compound & symmetry & functional & remark & result & measured \\
\hline
inyoite (CaB$_{3}$O$_{3}$(OH)$_{5}$·4H$_{2}$O) & - & PBE+D3 & - & isotropic shear modulus 18.6 GPa; isotropic Young's modulus 47.0 GPa; isotropic Poisson's ratio 0.264; elastic constant C11 65.9 GPa; elastic constant C12 19.0 GPa; elastic constant C13 20.3 GPa & - \\
B$_{21}$W$_{5}$ & P6$_{3}$/m & vdW-DF3-opt2 & - & isotropic shear modulus 242 GPa; isotropic Young's modulus 568 GPa; isotropic Poisson's ratio 0.171 & - \\
cadmium antimonide & Pbca & OFR2 & - & isotropic shear modulus 21.2 GPa; isotropic Young's modulus 55.2 GPa; isotropic Poisson's ratio 0.305; elastic constant C11 71.1 GPa; elastic constant C12 34.8 GPa; elastic constant C13 30.7 GPa & - \\
rocksalt europium telluride & Fm$\bar{3}$m & r2SCAN+rVV10 & - & isotropic shear modulus 26.6 GPa; isotropic Young's modulus 64.6 GPa; isotropic Poisson's ratio 0.215; elastic constant C11 104 GPa; elastic constant C12 4.9 GPa; elastic constant C13 4.9 GPa & C11 93.6 GPa (77.6 K), C12 6.7 GPa (single crystal, 77.6 K, ultrasonic velocities) \\
geikielite (MgTiO3) & R-3 & MS2 & - & isotropic shear modulus 94.7 GPa; isotropic Young's modulus 242 GPa; isotropic Poisson's ratio 0.276; elastic constant C11 345 GPa; elastic constant C12 145 GPa; elastic constant C13 93.4 GPa & - \\
ZnSO$_{4}$·7H$_{2}$O & P2$_{1}$2$_{1}$2$_{1}$ & vdW-DF-cx & - & isotropic shear modulus 11.9 GPa; isotropic Young's modulus 31.2 GPa; isotropic Poisson's ratio 0.311; elastic constant C11 40.1 GPa; elastic constant C12 22.0 GPa; elastic constant C13 21.5 GPa & - \\
euclase (AlBeHO$_{5}$Si) & - & AM05 & - & isotropic shear modulus 92.2 GPa; isotropic Young's modulus 228 GPa; isotropic Poisson's ratio 0.239; elastic constant C11 268 GPa; elastic constant C12 81.2 GPa; elastic constant C13 96.8 GPa & - \\
C15 ZrCr2 & Fd-3m & BLYP & - & isotropic shear modulus 42.5 GPa; isotropic Young's modulus 117 GPa; isotropic Poisson's ratio 0.383; elastic constant C11 219 GPa; elastic constant C12 142 GPa; elastic constant C13 142 GPa & - \\
rocksalt hafnium carbide & - & OFR2 & - & isotropic shear modulus 189 GPa; isotropic Young's modulus 453 GPa; isotropic Poisson's ratio 0.197; elastic constant C11 528 GPa; elastic constant C12 110 GPa; elastic constant C13 110 GPa & shear modulus 179 GPa (ceramic, 298 K, self-bonded sintered compact), Young's modulus 410 GPa (reference value at or below room temperature), Poisson's ratio 0.166 (polycrystal, 95% dense, 298 K), C11 500 GPa (B1 NaCl, 298 K), C12 114 GPa (B1 NaCl, 298 K) \\
K2Zn(CN)4 & Fd-3m & HSE06 & - & isotropic shear modulus 4.82 GPa; isotropic Young's modulus 13.2 GPa; isotropic Poisson's ratio 0.371; elastic constant C11 25.5 GPa; elastic constant C12 13.0 GPa; elastic constant C13 13.0 GPa & - \\
TmPO4 & I41/amd & vdW-DF3-opt2 & - & isotropic shear modulus 72.4 GPa; isotropic Young's modulus 189 GPa; isotropic Poisson's ratio 0.303; elastic constant C11 305 GPa; elastic constant C12 33.7 GPa; elastic constant C13 103 GPa & Young's modulus 162 GPa (polycrystal, 98% dense), Poisson's ratio 0.303 (polycrystal, 98% dense) \\
BiLaPd & F$\bar{4}$3m & AM05 & - & isotropic shear modulus 36.3 GPa; isotropic Young's modulus 94.4 GPa; isotropic Poisson's ratio 0.299; elastic constant C11 139 GPa; elastic constant C12 47.6 GPa; elastic constant C13 47.6 GPa & Young's modulus 83 GPa (half-Heusler, polycrystal, PEM) \\
layered perovskite Sr2RuO4 & I4/mmm & vdW-DF-cx & - & isotropic shear modulus 67.8 GPa; isotropic Young's modulus 177 GPa; isotropic Poisson's ratio 0.303; elastic constant C11 257 GPa; elastic constant C12 143 GPa; elastic constant C13 75.0 GPa & shear modulus 66.79 GPa (single crystal, 295 K), C11 235 GPa (single crystal, 4 K, pulse-echo ultrasound), C12 106 GPa (single crystal, 300 K, resonant ultrasound spectroscopy), C13 71 GPa (300 K, resonant ultrasound spectroscopy) \\
Ca4Al6WO16 & I-43m & BEEF-vdW & - & isotropic shear modulus 35.6 GPa; isotropic Young's modulus 93.0 GPa; isotropic Poisson's ratio 0.307; elastic constant C11 107 GPa; elastic constant C12 67.2 GPa; elastic constant C13 67.2 GPa & - \\
PRe$_{2}$ & Pnma & BLYP & - & isotropic shear modulus 152 GPa; isotropic Young's modulus 378 GPa; isotropic Poisson's ratio 0.247; elastic constant C11 535 GPa; elastic constant C12 176 GPa; elastic constant C13 154 GPa & - \\
CuSiO$_{3}$·H$_{2}$O dioptase & - & r2SCAN0 & - & isotropic shear modulus 47.5 GPa; isotropic Young's modulus 124 GPa; isotropic Poisson's ratio 0.303; elastic constant C11 169 GPa; elastic constant C12 77.8 GPa; elastic constant C13 65.7 GPa & - \\
famatinite-type Cu$_{3}$SbSe$_{4}$ & - & HSE06+D3 & - & isotropic shear modulus 26.6 GPa; isotropic Young's modulus 71.0 GPa; isotropic Poisson's ratio 0.333; elastic constant C11 90.6 GPa; elastic constant C12 61.0 GPa; elastic constant C13 59.9 GPa & shear modulus 19 GPa (298 K), Young's modulus 53 GPa (298 K), Poisson's ratio 0.3 (polycrystal, 96.6% dense, 295 K, from measured sound velocities) \\
siderite (iron carbonate) & R$\bar{3}$c & r2SCAN+U & - & isotropic shear modulus 45.9 GPa; isotropic Young's modulus 123 GPa; isotropic Poisson's ratio 0.335 & shear modulus 51 GPa (siderite), Poisson's ratio 0.32 (siderite, isotropic polycrystalline average); FeCO3 (siderite, R-3c): Young's modulus 125 GPa (film, 298 K, average, polycrystalline corrosion scale grown on carbon steel, Vickers micro-indentation) \\
jadarite (NaLiHSiB$_3$O$_8$) & - & AM05 & - & isotropic shear modulus 34.8 GPa; isotropic Young's modulus 85.1 GPa; isotropic Poisson's ratio 0.222; elastic constant C11 112 GPa; elastic constant C12 22.2 GPa; elastic constant C13 8.2 GPa & - \\
scheelite-type BaWO4 & I41/a & HSE06+D3 & - & isotropic shear modulus 27.9 GPa; isotropic Young's modulus 73.3 GPa; isotropic Poisson's ratio 0.313; elastic constant C11 104 GPa; elastic constant C12 60.1 GPa; elastic constant C13 44.9 GPa & - \\
zincblende indium antimonide & - & PBE0 & - & isotropic shear modulus 24.3 GPa; isotropic Young's modulus 61.7 GPa; isotropic Poisson's ratio 0.272; elastic constant C11 67.0 GPa; elastic constant C12 34.2 GPa; elastic constant C13 34.2 GPa & shear modulus 24.2 GPa (zincblende, isotropic polycrystal average), Young's modulus 61.9 GPa (zincblende, isotropic polycrystal average), Poisson's ratio 0.298 (isotropic average of measured elastic constants), C11 66.08 GPa, C12 36.7 GPa (single crystal, 298 K, adiabatic) \\
potassium tetracyanomercurate & Fd$\bar{3}$m & SCAN & - & isotropic shear modulus 2.85 GPa; isotropic Young's modulus 8.13 GPa; isotropic Poisson's ratio 0.425; elastic constant C11 22.7 GPa; elastic constant C12 15.7 GPa; elastic constant C13 15.7 GPa & - \\
As$_{2}$In$_{2}$Sr & P6$_{3}$/mmc & rev-vdW-DF2 & - & isotropic shear modulus 28.8 GPa; isotropic Young's modulus 71.6 GPa; isotropic Poisson's ratio 0.241; elastic constant C11 86.6 GPa; elastic constant C12 25.2 GPa; elastic constant C13 26.6 GPa & - \\
α-tin & Fd$\bar{3}$m & PBE0 & - & isotropic shear modulus 29.2 GPa; isotropic Young's modulus 72.0 GPa; isotropic Poisson's ratio 0.233; elastic constant C11 72.3 GPa; elastic constant C12 31.3 GPa; elastic constant C13 31.3 GPa & C11 69 GPa (gray tin, 300 K), C12 29.3 GPa (semiconducting form); Sn (I41/amd): Young's modulus 55 GPa (polycrystal, rolled); Sn (beta (white tin), I41/amd): Poisson's ratio 0.33; Sn (tetragonal, I41/amd): shear modulus 20.4 GPa (polycrystal) \\
triclinic copper tungstate & P$\bar{1}$ & MS2 & - & isotropic shear modulus 53.9 GPa; isotropic Young's modulus 139 GPa; isotropic Poisson's ratio 0.286; elastic constant C11 180 GPa; elastic constant C12 106 GPa; elastic constant C13 102 GPa & - \\
platinum & Fm$\bar{3}$m & revPBE+D3 & - & isotropic shear modulus 69.5 GPa; isotropic Young's modulus 193 GPa; isotropic Poisson's ratio 0.389; elastic constant C11 361 GPa; elastic constant C12 254 GPa; elastic constant C13 254 GPa & shear modulus 61 GPa (fcc), Young's modulus 170 GPa (fcc), Poisson's ratio 0.39 (298 K), C11 347 GPa (fcc), C12 251 GPa (fcc) \\
lanthanum hexaboride & Pm$\bar{3}$m & RPBE & - & isotropic shear modulus 124 GPa; isotropic Young's modulus 298 GPa; isotropic Poisson's ratio 0.203; elastic constant C11 454 GPa; elastic constant C12 23.4 GPa; elastic constant C13 23.4 GPa & Young's modulus 400 GPa, Poisson's ratio 0.2, C11 474 GPa (single crystal, 200 K, ultrasonic), C12 18.2 GPa (single crystal, 300 K, sound velocity) \\
cesium manganese bromide & P6$_{3}$/mmc & LDA & - & isotropic shear modulus 10.4 GPa; isotropic Young's modulus 26.9 GPa; isotropic Poisson's ratio 0.296; elastic constant C11 39.4 GPa; elastic constant C12 14.8 GPa; elastic constant C13 10.3 GPa & - \\
KPb2Cl5 & P21/c & PBE0 & it relaxed far from the starting structure & isotropic shear modulus 10.4 GPa; isotropic Young's modulus 26.1 GPa; isotropic Poisson's ratio 0.260; elastic constant C11 37.1 GPa; elastic constant C12 11.3 GPa; elastic constant C13 15.9 GPa & shear modulus 11.1 GPa (monoclinic, G55 component), Young's modulus 29.9 GPa (E1, approximate) \\
RuB2-type osmium diboride & - & HSE06+D3 & - & isotropic shear modulus 202 GPa; isotropic Young's modulus 510 GPa; isotropic Poisson's ratio 0.263; elastic constant C11 646 GPa; elastic constant C12 196 GPa; elastic constant C13 134 GPa & Young's modulus 410 GPa (polycrystal, nanoindentation) \\